Simulation summary

r²SCAN predicts that tetragonal La₂CuN₂F₂ (space group I4/mmm) (T = 300 K) (remark: metallic, and in good metals electrons carry most of the heat; the lattice part leaves out scattering by electrons, so may be too high) has a lattice thermal conductivity (a) of 6.4 W/(m K), a lattice thermal conductivity (b) of 6.4 W/(m K) and a lattice thermal conductivity (c) of 3.5 W/(m K).
r²SCAN predicts that monoclinic TiV₂Se₄ (space group C2/m) (T = 600 K) has a lattice thermal conductivity of 2.9 W/(m K), an isotopically pure lattice thermal conductivity of 2.9 W/(m K), a lattice thermal conductivity in 100 nm grains of 2.3 W/(m K), a lattice thermal diffusivity of 1.4 mm²/s, an isochoric heat capacity of 2.06 MJ/(m³ K) and a heat capacity weighted anharmonic linewidth percent of frequency of 2.7.
r²SCAN gives trigonal Dy₂O₂S (space group P3̄m1) (T = 600 K) a lattice thermal conductivity of 7.3 W/(m K), an isotopically pure lattice thermal conductivity of 7.3 W/(m K), a lattice thermal conductivity in 100 nm grains of 5.0 W/(m K), a lattice thermal diffusivity of 3.0 mm²/s, an isochoric heat capacity of 2.42 MJ/(m³ K) and a heat capacity weighted anharmonic linewidth percent of frequency of 2.5.
r²SCAN predicts that orthorhombic SrSc₂O₄ (space group Pnma) (T = 300 K) has a lattice thermal conductivity (a) of 5.4 W/(m K), a lattice thermal conductivity (b) of 11 W/(m K) and a lattice thermal conductivity (c) of 4.9 W/(m K).
r²SCAN+U gives CoCrF6 (space group P-1) (at 600 K) a lattice thermal conductivity of 4.8 W/(m K), an isotopically pure lattice thermal conductivity of 4.8 W/(m K), a lattice thermal conductivity in 100 nm grains of 4.2 W/(m K), a lattice thermal diffusivity of 1.4 mm²/s, an isochoric heat capacity of 3.38 MJ/(m³ K) and a heat capacity weighted anharmonic linewidth percent of frequency of 4.7.
r²SCAN gives CdGeO3 perovskite (space group Pnma) (at 300 K) a lattice thermal conductivity (a) of 6.7 W/(m K), a lattice thermal conductivity (b) of 7.2 W/(m K) and a lattice thermal conductivity (c) of 7.1 W/(m K).
r²SCAN predicts that KVP2S7 (space group C2) (at 300 K) has a lattice thermal conductivity (a) of 0.92 W/(m K), a lattice thermal conductivity (b) of 0.52 W/(m K) and a lattice thermal conductivity (c) of 0.25 W/(m K).
r²SCAN+U+rVV10 gives rhombohedral CoMn₃O₈ (space group R3̄m) (T = 600 K) a lattice thermal conductivity (a) of 62 W/(m K), a lattice thermal conductivity (b) of 62 W/(m K) and a lattice thermal conductivity (c) of 2.5 W/(m K).
r²SCAN+U predicts that BaMn(PO4)2 (space group C2/m) (at 600 K) has a lattice thermal conductivity (a) of 1.8 W/(m K), a lattice thermal conductivity (b) of 2.5 W/(m K) and a lattice thermal conductivity (c) of 1.2 W/(m K).
r²SCAN predicts that RbLaF4 (space group Pnma) (at 300 K) has a lattice thermal conductivity (a) of 2.0 W/(m K), a lattice thermal conductivity (b) of 2.8 W/(m K) and a lattice thermal conductivity (c) of 1.4 W/(m K).
r²SCAN+rVV10 predicts that MgZn4Te5 (space group P3m1) (at 300 K) has a lattice thermal conductivity of 11 W/(m K), an isotopically pure lattice thermal conductivity of 11 W/(m K), a lattice thermal conductivity in 100 nm grains of 4.4 W/(m K), a lattice thermal diffusivity of 7.9 mm²/s, an isochoric heat capacity of 1.36 MJ/(m³ K) and a heat capacity weighted anharmonic linewidth percent of frequency of 1.0.
r²SCAN gives rhombohedral RhF₃ (space group R3̄c) (T = 600 K) a lattice thermal conductivity of 11 W/(m K), an isotopically pure lattice thermal conductivity of 11 W/(m K), a lattice thermal conductivity in 100 nm grains of 8.5 W/(m K), a lattice thermal diffusivity of 3.4 mm²/s, an isochoric heat capacity of 3.32 MJ/(m³ K) and a heat capacity weighted anharmonic linewidth percent of frequency of 4.1.
r²SCAN gives tetragonal Ti₃Ni₄Sb₄ (space group I4̄2m) (T = 600 K) a lattice thermal conductivity of 5.4 W/(m K), an isotopically pure lattice thermal conductivity of 5.5 W/(m K), a lattice thermal conductivity in 100 nm grains of 3.2 W/(m K), a lattice thermal diffusivity of 2.4 mm²/s, an isochoric heat capacity of 2.22 MJ/(m³ K) and a heat capacity weighted anharmonic linewidth percent of frequency of 1.1.
r²SCAN+U predicts that CoAsO4 (space group I41md) (at 600 K) has a lattice thermal conductivity (a) of 12 W/(m K), a lattice thermal conductivity (b) of 12 W/(m K) and a lattice thermal conductivity (c) of 23 W/(m K).
r²SCAN predicts that Pr4NS3Cl3 (space group P63mc) (at 300 K) has a lattice thermal conductivity (a) of 0.50 W/(m K), a lattice thermal conductivity (b) of 0.50 W/(m K) and a lattice thermal conductivity (c) of 0.90 W/(m K).
r²SCAN+rVV10 predicts that orthorhombic Cs₂NaScP₂ (space group Ibam) (T = 600 K) has a lattice thermal conductivity (a) of 0.85 W/(m K), a lattice thermal conductivity (b) of 0.47 W/(m K) and a lattice thermal conductivity (c) of 1.3 W/(m K).
r²SCAN+U predicts that orthorhombic Mg₃CoO₄ (space group Cmmm) (T = 600 K) has a lattice thermal conductivity of 13 W/(m K), an isotopically pure lattice thermal conductivity of 13 W/(m K), a lattice thermal conductivity in 100 nm grains of 8.5 W/(m K), a lattice thermal diffusivity of 3.2 mm²/s, an isochoric heat capacity of 4.10 MJ/(m³ K) and a heat capacity weighted anharmonic linewidth percent of frequency of 2.6.
r²SCAN+rVV10 gives MnAsSe4 (space group C2/m) (at 600 K) (remark: metallic, and in good metals electrons carry most of the heat; the lattice part leaves out scattering by electrons, so may be too high) a lattice thermal conductivity of 4.6 W/(m K), an isotopically pure lattice thermal conductivity of 4.6 W/(m K), a lattice thermal conductivity in 100 nm grains of 3.5 W/(m K), a lattice thermal diffusivity of 2.5 mm²/s, an isochoric heat capacity of 1.84 MJ/(m³ K) and a heat capacity weighted anharmonic linewidth percent of frequency of 2.2.
r²SCAN gives trigonal Sm₂O₂Se (space group P3̄m1) (T = 300 K) a lattice thermal conductivity of 13 W/(m K), an isotopically pure lattice thermal conductivity of 15 W/(m K), a lattice thermal conductivity in 100 nm grains of 8.4 W/(m K), a lattice thermal diffusivity of 6.9 mm²/s, an isochoric heat capacity of 1.94 MJ/(m³ K) and a heat capacity weighted anharmonic linewidth percent of frequency of 1.2.
r²SCAN+rVV10 gives rhombohedral Cu₃TaTe₃Se (space group R3m) (T = 600 K) a lattice thermal conductivity (a) of 2.3 W/(m K), a lattice thermal conductivity (b) of 2.3 W/(m K) and a lattice thermal conductivity (c) of 2.3 W/(m K).
r²SCAN gives tetragonal BeCdGe₂As₄ (space group I4̄) (T = 600 K) a lattice thermal conductivity of 6.4 W/(m K), an isotopically pure lattice thermal conductivity of 6.4 W/(m K), a lattice thermal conductivity in 100 nm grains of 3.2 W/(m K), a lattice thermal diffusivity of 3.5 mm²/s, an isochoric heat capacity of 1.80 MJ/(m³ K) and a heat capacity weighted anharmonic linewidth percent of frequency of 1.7.
r²SCAN gives τ7-Fe₂Al₃Si₃ (T = 300 K) (remark: metallic, and in good metals electrons carry most of the heat; the lattice part leaves out scattering by electrons, so may be too high) a lattice thermal conductivity (a) of 2.5 W/(m K), a lattice thermal conductivity (b) of 2.5 W/(m K) and a lattice thermal conductivity (c) of 2.6 W/(m K).
r²SCAN+rVV10 gives WMo3Te2Se2S4 (space group P3m1) (at 300 K) (remark: metallic, and in good metals electrons carry most of the heat; the lattice part leaves out scattering by electrons, so may be too high) a lattice thermal conductivity of 40 W/(m K), an isotopically pure lattice thermal conductivity of 47 W/(m K), a lattice thermal conductivity in 100 nm grains of 17 W/(m K), a lattice thermal diffusivity of 22 mm²/s, an isochoric heat capacity of 1.81 MJ/(m³ K) and a heat capacity weighted anharmonic linewidth percent of frequency of 0.30.
r²SCAN predicts that monoclinic SiP₂O₇ (space group P2₁/c) (T = 600 K) has a lattice thermal conductivity (a) of 5.7 W/(m K), a lattice thermal conductivity (b) of 3.8 W/(m K) and a lattice thermal conductivity (c) of 5.4 W/(m K).
r²SCAN+U gives trigonal CoPtF₆ (space group P3̄1c) (T = 600 K) a lattice thermal conductivity of 3.1 W/(m K), an isotopically pure lattice thermal conductivity of 3.1 W/(m K), a lattice thermal conductivity in 100 nm grains of 2.6 W/(m K), a lattice thermal diffusivity of 0.95 mm²/s, an isochoric heat capacity of 3.26 MJ/(m³ K) and a heat capacity weighted anharmonic linewidth percent of frequency of 5.4.
r²SCAN gives orthorhombic CdP₂ (space group Pna2₁) (T = 300 K) a lattice thermal conductivity of 9.3 W/(m K), an isotopically pure lattice thermal conductivity of 9.4 W/(m K), a lattice thermal conductivity in 100 nm grains of 2.9 W/(m K), a lattice thermal diffusivity of 6.0 mm²/s, an isochoric heat capacity of 1.55 MJ/(m³ K) and a heat capacity weighted anharmonic linewidth percent of frequency of 1.1. As measured, CdP2 (P43212) has a thermal conductivity of 15 W/(m K) (single crystal, 300 K).
r²SCAN+rVV10 gives tetragonal Cu₂MnGaTe₄ (space group I4̄2m) (T = 300 K) (remark: metallic, and in good metals electrons carry most of the heat; the lattice part leaves out scattering by electrons, so may be too high) a lattice thermal conductivity of 7.5 W/(m K), an isotopically pure lattice thermal conductivity of 7.6 W/(m K), a lattice thermal conductivity in 100 nm grains of 3.5 W/(m K), a lattice thermal diffusivity of 5.1 mm²/s, an isochoric heat capacity of 1.47 MJ/(m³ K) and a heat capacity weighted anharmonic linewidth percent of frequency of 1.3.
r²SCAN gives In2SnO5 (space group Cmcm) (at 600 K) a lattice thermal conductivity of 4.1 W/(m K), an isotopically pure lattice thermal conductivity of 4.1 W/(m K), a lattice thermal conductivity in 100 nm grains of 3.1 W/(m K), a lattice thermal diffusivity of 1.5 mm²/s, an isochoric heat capacity of 2.73 MJ/(m³ K) and a heat capacity weighted anharmonic linewidth percent of frequency of 6.1.
r²SCAN+rVV10 predicts that BeBr2 (space group Ibam) (at 300 K) has a lattice thermal conductivity (a) of 0.66 W/(m K), a lattice thermal conductivity (b) of 0.59 W/(m K) and a lattice thermal conductivity (c) of 6.8 W/(m K).
r²SCAN gives monoclinic Ca₂HoTaO₆ (space group P2₁/c) (T = 600 K) a lattice thermal conductivity (a) of 1.8 W/(m K), a lattice thermal conductivity (b) of 1.8 W/(m K) and a lattice thermal conductivity (c) of 1.9 W/(m K).
r²SCAN predicts that hexagonal SrIn₂N₂ (space group P6₃/mmc) (T = 600 K) has a lattice thermal conductivity (a) of 7.3 W/(m K), a lattice thermal conductivity (b) of 7.3 W/(m K) and a lattice thermal conductivity (c) of 4.9 W/(m K).
r²SCAN gives orthorhombic BaNb₈O₁₄ (space group Pbam) (T = 600 K) a lattice thermal conductivity of 3.3 W/(m K), an isotopically pure lattice thermal conductivity of 3.3 W/(m K), a lattice thermal conductivity in 100 nm grains of 2.5 W/(m K), a lattice thermal diffusivity of 1.1 mm²/s, an isochoric heat capacity of 3.10 MJ/(m³ K) and a heat capacity weighted anharmonic linewidth percent of frequency of 3.0.